First-principles data

With PBE, we obtain for cubic perovskite CsPbBr₃ an atomic volume of 43 A^3/atom. In experiments on CsPbBr3 (Pm-3m), the volume is 40.45 Å³/atom (diffraction). Calculations on Na₂SrNiF₆ (P2₁/c) with r2SCAN (remark: the magnetic order is undecided) yield a net magnetization of 0.2 Bohr magnetons per atom.